DFT results

GaMn (Cmcm), +3.6% shear strain between [100] and [010] by HISS -> density of states within about 0.2 eV of the Fermi level 0.389 states/eV per atom, spin polarisation near the Fermi level -40.54 %, largest spin moment on one atom 4.326 μB, energy relative to the unstrained cell 1.402 meV/atom, shear stress 0.687 GPa
In<sub>3</sub>ICl<sub>2</sub> (I4/mmm) by r2SCAN+rVV10 shifted to the HSE06 gap -> refractive index at long wavelengths 2.53, electronic permittivity 6.40, refractive index at 589 nm 2.91, birefringence at long wavelengths 0.050, birefringence at 589 nm 0.195, onset of direct absorption at 1 per μm 1.52 eV
FeMn<sub>4</sub>Ge (Cmmm) by r²SCAN -> calculated band gap 0.00 eV
a-Al<sub>50</sub>N<sub>50</sub>, C on the N site (C<sub>N</sub>), mean over sites, Fermi level at the valence band's top, against graphite and N2 molecules by r²SCAN (remark: the same calculation in HSE06 failed its lab check in oxides; a learned potential made the glass) -> formation energy (charge +2) 3.65 eV, formation energy (charge +1) 3.79 eV, formation energy (charge 0) 4.45 eV, formation energy (charge -1) 5.38 eV
C<sub>9</sub>H<sub>8</sub>MnO<sub>6</sub> (P2<sub>1</sub>) by r2SCAN+rVV10 -> elastic constant (C44) 16.5 GPa, elastic constant (C55) 8.6 GPa, elastic constant (C66) 14.2 GPa, elastic constant (C15) 6.9 GPa, elastic constant (C25) 3.8 GPa, elastic constant (C35) 3.6 GPa
ZnSe (R3m) by GGA-PBEsol -> volume 22.4 Å³/atom [experiment: ZnSe (F-43m): volume = 22.76 Å³/atom (diffraction)]
Y2SnN (P63/mmc) by r²SCAN -> states at the Fermi level 0.29 per eV per atom
Cu<sub>3</sub>RhNi (Cc) by r²SCAN -> magnetisation 0.15 T, spin polarisation at Fermi level -28 %
cubic ZrOS, O vacancy (V<sub>O</sub>), in the growth that favours it most by r2SCAN with HSE06 band edges (remark: further charges may be stable) -> formation energy with Fermi level at valence band top (charge +2) -2.64 eV, formation energy with Fermi level at valence band top (charge +1) -0.94 eV, formation energy with Fermi level at valence band top (charge 0) 1.32 eV
potassium chloride (110) [Fm-3m]/magnesium germanium arsenide (100) [I-42d], lattice match 3 by r2SCAN+rVV10 -> work of separation 0.507 J/m², shortest distance across 2.42 Å, interface dipole -1.11 eV
ZnY<sub>2</sub>BaO<sub>5</sub> (Pnma), positive charge carriers (holes) by HSE06+SOC -> highest power factor over relaxation time (300 K) 13 ×10¹⁰ W/(m K² s), highest power factor over relaxation time (600 K) 27 ×10¹⁰ W/(m K² s), highest power factor over relaxation time (900 K) 34 ×10¹⁰ W/(m K² s)
HfO<sub>2</sub> (Pca2<sub>1</sub>), complex formed by Si on the Hf site and the O self-interstitial (Si<sub>Hf</sub>–O<sub>i</sub>) by r²SCAN -> transition level above valence band (+2/+1) 0.11 eV, transition level above valence band (+1/0) 0.52 eV, transition level above valence band (0/-2) 1.43 eV